Simulation summary

When Pb3CdSe2S2 in R-3m (4 + 4 superlattice) is calculated with DFT-PBE, the hole effective mass mh* harmonically averaged over directions is 0.279 mₑ.

When CoO2H in R-3m is calculated with r2SCAN+U, the density is 5.03 g/cm3. When it is measured, the density is 4.92 g/cm³ (NaHF2 type, X-ray density, X-ray powder diffraction).

When La2Tb3Mg3 in Pn-3m is calculated with DFT-PBE, the shear modulus is 15 GPa and the modulus of elasticity is 40 GPa.

When BaRuO2N in Cmcm is calculated with r2SCAN+rVV10, the density is 6.58 g/cm3, the formation energy ΔEcp relative to the most competing phases is 306 meV/atom, the cohesive energy Ec is 5.24 eV per atom and the density of states at the Fermi energy is 0.44 per eV per atom.

When Na2LiAlF6 in C2/c is calculated with r2SCAN+rVV10, the V/N is 11.5 Å3/atom. When Na2LiAlF6 (P21/c) is measured, the volume is 10.63 Å³/atom (293 K, diffraction).

When antiperovskite Na3HSe is calculated with DFT-r2SCAN, the V/N is 18.2 Å3/atom.

When VCr4GeB2 in I4/mcm is calculated with DFT-r2SCAN, the largest atom-resolved magnetic moment is 0.97 Bohr magnetons, the μ_0M_s is 0.44 T and the modulus of the electron spin polarization P(EF) is 53 %.

When K2LiAlH3F3 in R-3m is calculated with the Bethe-Salpeter equation (on r2SCAN's bands), the exciton singlet–triplet splitting is 336.0 meV and the Eb^BSE (lowest singlet exciton) is 1.063 eV.

We ran r2SCAN+rVV10 with independent particles and HSE06's gap, at 589 nm on Sc2MoO6 in P-31m and found that its double refraction at 589 nm (if that is longer than the direct-gap wavelength) is 0.157 and its sub-direct-gap refractive index n(589 nm) is 2.66.

When AgPbOBr in P4/nmm is calculated with HSE06+D3, the calculated bandgap is 1.26 eV.

We ran DFT-PBE on hexagonal LaCl3 (remark: doubtful) and found that its hole effective mass mh* harmonically averaged over directions is 1.742 mₑ.

We ran DFT-PBEsol on SmCd3 in P63/mmc and found that its density is 8.78 g/cm3 and its density of states at the Fermi energy is 0.52 per eV per atom.

When AgGaSeS in I212121 is calculated with a calculation of effective masses (r2SCAN on HSE06's structure, without spin-orbit coupling), the absolute VBM offset between spin channels is 0.00 eV and the r2SCAN mean effective mass m* of the heavier carrier type is 0.93 mₑ.

We ran r2SCAN's bands with HSE06's correction to the gap (with spin-orbit coupling) on spinel Cd2SiO4 (temperature: 300, carriers: electrons, doping: 19) and found that its calculated electronic band gap Eg with SOC included is 2.87 eV.

When TiFe in Pm-3m is calculated with DFT-PBEsol (remark: without LO-TO splitting), the top zone-centre optical mode is 253 cm⁻¹.

We ran DFT-r2SCAN on Lu2USc2Pt5 in Cmcm and found that its magnetic moment is 0.00 μ_B/atom.

We ran r2SCAN+rVV10 on Po3TeO9 in R-3 and found that its formation enthalpy is -1.11 eV per atom.

We ran DFT-r2SCAN on FeCo3Pt in R3m and found that its density is 11.61 g/cm3, its formation energy ΔEcp relative to the most competing phases is 63 meV/atom, its cohesive energy Ec is 5.02 eV per atom and its density of states at the Fermi energy is 0.50 per eV per atom.

When a two-dimensional structure of HfZrSe4 in C2/m (2-layer stack) is calculated with PET-MAD-S 1.6+D3(BJ) (machine-learned potential), the energy of cleavage is 0.34 J m⁻².

We ran r2SCAN+D4 on Nb2Br5Cl3 in Cc (NM calculation) and found that its calculated bandgap is 0.66 eV.

When Na2ZnBr4 in I-42m is calculated with r2SCAN+rVV10, the lowest optical phonon frequency at Γ is 25 cm⁻¹, the highest zone-centre vibrational frequency including the LO shift is 245 cm⁻¹ and the average frequency of the IR-active modes is 47 cm⁻¹.

We ran DFT-r2SCAN on U2O2Te in P-3m1 and found that its largest atom-resolved magnetic moment is 2.16 Bohr magnetons, its μ_0M_s is 0.00 T, its modulus of the electron spin polarization P(EF) is 0.0 % and its energy by which FM order is favored over the best competing order is -70 meV per magnetic atom.

When LuNiBC in P4/nmm is calculated with MACE-MPA-0 (machine-learned potential), the formation enthalpy is -0.61 eV per atom.

When Ba2SnTiO6 in P4/mmm is calculated with optB88-vdW, the hole effective mass mh* harmonically averaged over directions is 1.132 mₑ.